Ge3Sn3C2 [R3m] / MACE-MPA-0 (machine-learned potential) (remark: without LO-TO splitting) / highest zone-center phonon 584 cm-1
HfZrO4 [Pc], La_Hf-Si_Hf pair, ordered alloy phase / PBE0 (remark: the host may rearrange around La_Hf–Si_Hf(+1)) / transition level above valence band (+1/0) 0.98 eV
SrCoGe [P4/nmm] / r²SCAN+rVV10 / plasma frequency 2.41 eV / rms Fermi velocity 3.06 ×10⁵ m/s / resistivity times mean free path 27.7 ×10⁻¹⁶ Ω m² / lowest plasma frequency 2.39 eV / highest plasma frequency 2.46 eV / resistivity times mean free path along best axis 26.0 ×10⁻¹⁶ Ω m²
lonsdaleite Si, -3.6% biaxial strain in (11-20), no Poisson relaxation / SCC-DFTB (tight binding) / energy relative to the unstrained cell 42.61 meV/atom / mean in-plane stress, positive in tension -9.966 GPa
Ba3YMnS6 [R-3c] / r²SCAN+rVV10 / mean Bader basin volume (Ba) 25.9 Å³ / mean Bader basin volume (Y) 15.1 Å³ / mean Bader basin volume (Mn) 10.4 Å³ / mean Bader basin volume (S) 29.5 Å³
gammas-Li2FeSiO4 / r²SCAN+U / gap slope with pressure 22.2 meV/GPa / calculated gap slope with log volume -1.98 eV / calculated least direct gap slope with log volume -1.98 eV / log moment slope with log volume 0.04 / hydrostatic bulk modulus 89.0 GPa
TiSi2 on AlN(10-10) / r2SCAN / interface energy 1.89 J/m²
Y8PtTe4Se3 [R-3m] / r²SCAN+rVV10 / electrons per atom (filled shells, Y 4d) 2.2 / band centre from the Fermi level (filled shells, Y 4d) -3.18 eV / electrons per atom (filled shells, Pt 5d) 8.8 / band centre from the Fermi level (filled shells, Pt 5d) -3.87 eV / electrons per atom (filled shells, Te 5s) 1.6 / band centre from the Fermi level (filled shells, Te 5s) -12.58 eV
Mn4AlGeC2 [P-6m2] / r2SCAN / field gradient Vzz (Al) -2.57 ×10²¹ V/m² / field gradient's asymmetry (Al) 0.00 / quadrupole coupling size (Al) 9.11 MHz / highest NQR line (Al) 2.73 MHz / field gradient Vzz (Ge) -15.4 ×10²¹ V/m² / field gradient's asymmetry (Ge) 0.00
Pa [I4/mmm] / r2SCAN / reflectance (450 nm) 64 % / reflectance (550 nm) 74 % / reflectance (633 nm) 76 % / reflectance (650 nm) 77 %
antiperovskite Y3AlC, hole transport / r²SCAN + spin-orbit coupling (remark: The undoped crystal's own electrons and holes change the coefficient by 10 μV/K or more up to 10²⁰ per cm³ at 300 K, up to 10²¹ at 600 K and up to 10²¹ at 900 K, and the second set's often at heavier doping and lower temperature too. Those values, of which some even have their sign reversed, hang on the overlap, and on giving electrons and holes the same relaxation time. r2SCAN can close a real gap. HSE06 gives these bands no gap) / Seebeck coefficient at 600 K (doping 1e+18 per cm³) -27 μV/K / Seebeck coefficient at 600 K (doping 1e+19 per cm³) -25 μV/K / Seebeck coefficient at 600 K (doping 1e+20 per cm³) -3 μV/K / Seebeck coefficient at 600 K (doping 1e+21 per cm³) 89 μV/K
shortite Na2Ca2(CO3)3, CB electrons / HSE06 + spin-orbit coupling / Seebeck coefficient at 900 K (doping 1e+18 per cm³) -596 μV/K / Seebeck coefficient at 900 K (doping 1e+19 per cm³) -399 μV/K / Seebeck coefficient at 900 K (doping 1e+20 per cm³) -209 μV/K / Seebeck coefficient at 900 K (doping 1e+21 per cm³) -62 μV/K
KLiCdTe2 [I-4m2] / r2SCAN / formation energy -1.02 eV/atom
WSi2 (110) contact to 1L-MoTe2 / r²SCAN+rVV10 / unrelaxed work of separation 0.974 J/m² / spacing 2.79 Å / work function of the contact 4.319 eV
MgAgP [P4/nmm] / PBEsol / lowest optical phonon at the zone centre (negative if imaginary) 64.79 cm⁻¹
Mn3Mo [Immm], -0.8% (001) biaxial strain / PBEsol+SOC / magnetic moment 0.81 μB/atom
Y4PtS3 [Cmmm] / r2SCAN / mean interband ε2 from 800 to 2500 nm 23
SrZnGaGe2 [I-4m2] / r2SCAN / interband ε2 (3 eV) 17 / interband ε2 (5 eV) 7.1
Cu2HgZrSe2Te2 [Fmm2] / r²SCAN+D3(BJ) / volume 26.8 Å³/atom
Dy2Fe12P7 [Pm] / r2SCAN / states at the Fermi level 0.48 per eV per atom
NbO2 [C2/m] / r2SCAN / formation energy -2.75 eV/atom [experiment: NbO2 (I41/a): formation enthalpy -796 kJ/mol (298 K, thermochemical tables)]
Na2Ba2UO2S4 [P-1], La_Ba defect / r²SCAN with HSE06 band edges (remark: further charges may be stable) / unpaired electrons (charge +1) 0.00 / unpaired electrons (charge 0) 1
AgIn(SO4)2 [C2/m], v_Ag defect / r²SCAN with HSE06 band edges (remark: further charges may be stable) / unpaired electrons (charge 0) 1 / unpaired electrons (charge -1) 0.00
MgNiAl4 [Pmma] / r2SCAN / mean Bader basin volume (Mg) 7.0 Å³ / mean Bader basin volume (Ni) 31.6 Å³ / mean Bader basin volume (Al) 14.6 Å³
MnSnNi10 [C2/m] / HSE06 (remark: doubtful: the cell isn't fully relaxed) / magnetic moment 0.96 μB/atom
Hf2ZrN [Cmmm] / r2SCAN / shear modulus 80.9 GPa / Young's modulus 204 GPa / Poisson ratio 0.26 / density 10.9 g/cm³ / hydrostatic bulk modulus 143 GPa / universal anisotropy index 1.0
Bi3(Se2O5)(SeO3)3F [P21] / r2SCAN / static dielectric constant 15.2
Cs3CrCl7 [P2_1/c] / r²SCAN+U+rVV10 / calculated whole band gap of the insulating spin 2.83 eV
RbHfF5 [Cmce], interstitial Rb, in the growth that favours it most / r²SCAN with HSE06 band edges (remark: further charges may be stable) / formation energy with Fermi level in mid gap -0.11 eV
V3Cr2Rh [P4/mmm] / r2SCAN / nearest neighbours (V–Cr) 2.52 Å / nearest neighbours (V–Rh) 2.62 Å
Rb6HBr3Cl2 [C2/m] / r²SCAN + spin-orbit coupling / valence spin splitting 0.00 meV / valence spin splitting coefficient α 0.00 eV Å / conduction spin splitting 0.00 meV / conduction spin splitting coefficient α 0.00 eV Å
Ba2ZnPN [P2_1/m] / r²SCAN+rVV10 / calculated band gap 0.92 eV